Computed values

r²SCAN and r²SCAN+rVV10 gives BaAg₂SnSe₄ (I222, No. 23) an optical permittivity ε_opt of 7.19, an ionic part of the relative permittivity of 5.34, a real part of the refractive index of 2.68, a n_max − n_min of 0.309, a sub-gap reflectivity R of 0.209 and an αe of 35.7 Å³ per formula unit.
r2SCAN meta-GGA gives CaIr₄B₄ (P4₂/nmc, No. 137) an imaginary part of the dielectric constant due to interband transitions at 3 eV of 16 and an imaginary part of the dielectric constant due to interband transitions at 5 eV of 7.5.
r2SCAN meta-GGA predicts that BeGeAsP (Cc) has a bulk modulus of 84 GPa.
r²SCAN+rVV10 and r²SCAN gives Th3P4-type Th₃As₄ an αe of 0.264, a polaronic binding energy of a conduction electron of 6.6 meV, a polaron effective mass m*p (electron) of 0.33 m₀, a Fröhlich electron-phonon coupling parameter for holes of 0.410, a binding energy E_pol of a hole polaron of 10 meV and a polaron mass for holes of 0.74 m₀.
TASK predicts that SnI2 (P3m1) has a computed direct gap Eg,dir of 2.816 eV. In the lab, SnI2 (layered 2H-PbI2 type (1T) monolayer, P-3m1) shows a band gap of 2.94 eV (monolayer, film, scanning tunnelling spectroscopy).
HSE06 hybrid DFT gives the (10-11) face of Sr₃CaRhO₆ (R-3c, No. 167) (O-terminated, with SrCa beneath, from the bulk band edges) a surface IP of 3.64 eV.
r2SCAN meta-GGA gives Mg₃CrHf₂N₆ (C2/m, No. 12) a Cr 3d electron count per atom (filled states) of 4.3, an occupied Cr 3d band center relative to the Fermi level of -2.45 eV, a Hf 5d electron count per atom (filled states) of 2.1, an occupied Hf 5d band center relative to the Fermi level of -3.61 eV, a N 2p electron count per atom (filled states) of 4.5 and an occupied N 2p band center relative to the Fermi level of -2.81 eV.
r²SCAN+U gives CoCO₃ (Pnma, No. 62) (at a temperature of 600 K) a lattice component of thermal conductivity (κl) of 3.3 W m-1 K-1, a lattice contribution to thermal conductivity in the isotopically pure limit of 3.3 W m-1 K-1, a κL at 100 nm grain size of 2.9 W m-1 K-1, a lattice thermal diffusivity (D_lat) of 0.94 mm²/s, a constant-volume volumetric heat capacity ρc_v of 3.54 MJ/(m³ K) and an anharmonic linewidth/frequency (heat-capacity-weighted, %) of 3.9.